formula, symmetry, case, observed, theory, computed band gap Eg [eV]
PKU-5 (Al4B6O15), -, -, -, r²SCAN+rVV10, 6.51
AlTa4S8, P63/mmc, -, -, DFT-HSE06, 0.00
LiIn2PuI6, R3, -, -, r²SCAN+U, 1.34
BiBr3, No. 12, -, -, r²SCAN+SOC, 2.30
Ba3Hf2O7, No. 139, -, -, DFT-HSE06, 5.16
La2Ni2SnSiAs2, No. 99, +0.5% biaxial strain parallel to (001), -, DFT-HSE06, 0.00
BeCu2SiS4, No. 121, +3% biaxial strain parallel to (100), -, DFT-HSE06, 2.68
KTlSSe, No. 24, -, -, DFT-HSE06, 1.58
Ta2V2NbCr7Mo4, No. 121, -, -, DFT-r2SCAN, 0.00
perovskite LaNiO3, No. 167, +3% biaxial strain parallel to (0001), "unstrained LaNiO3 (R-3c): band gap = 0 eV (a metal, no gap)", DFT-r2SCAN, 0.00
Hf3Cu2Zn, No. 123, -, -, r²SCAN+SOC, 0.00
ordered BaTe0.8Se0.2, No. 71, -, -, r²SCAN+rVV10, 1.92